Computed values

Formula  Space group  Case  lab value  Functional  Cell volume per atom [A^3/atom]
Cd3Hg3S2Se4  P3m1  -  -  hybrid DFT (HSE06)  28
In<sub>4</sub>NiCuAg<sub>2</sub>  P-6m2  2 + 2 superlattice  -  DFT-PBEsol  18
fluorite-type BaBr<sub>2</sub>  -  -  BaBr2 (Pnma): volume 33.90 Å³/atom (diffraction)  DFT-PBEsol  37
Bi<sub>4</sub>Au<sub>3</sub>Nd<sub>3</sub>  I-43d  -  -  DFT (r2SCAN)  27
AlAgS<sub>2</sub>  P4<sub>2</sub>/m  -  AlAgS2 (P3m1): volume 18.14 Å³/atom (diffraction)  DFT (r2SCAN)  27
orthorhombic ZrSrO<sub>3</sub>  Pnma  -  volume 13.79 Å³/atom (diffraction)  SCAN  14
infinite-layer SrCuO2  P4/mmm  at 8 GPa  -  DFT-PBEsol  12
Ge<sub>2</sub>Nb<sub>2</sub>O<sub>7</sub>  C2/m  -  -  DFT (r2SCAN)  16
Y3Mg8  R-3m  -  -  DFT (r2SCAN)  25
PdPt<sub>2</sub>RhSc<sub>4</sub>  R-3m  -  -  DFT (r2SCAN)  18
SnN<sub>2</sub>I<sub>2</sub>  C2/m  -  -  r²SCAN+rVV10  34
ScK<sub>2</sub>SbTe<sub>4</sub>  P2/m  -  -  r²SCAN+rVV10  34
Ge<sub>2</sub>C  I-4m2  -  -  SG4  15
SnTiMg<sub>2</sub>  P4/mmm  -  -  DFT (r2SCAN)  20
GaPt<sub>2</sub>Si  P4/mmm  -  -  PET-OMat-S (machine-learned potential)  15
AuLa<sub>6</sub>Ge<sub>2</sub>  Immm  -  -  DFT (r2SCAN)  31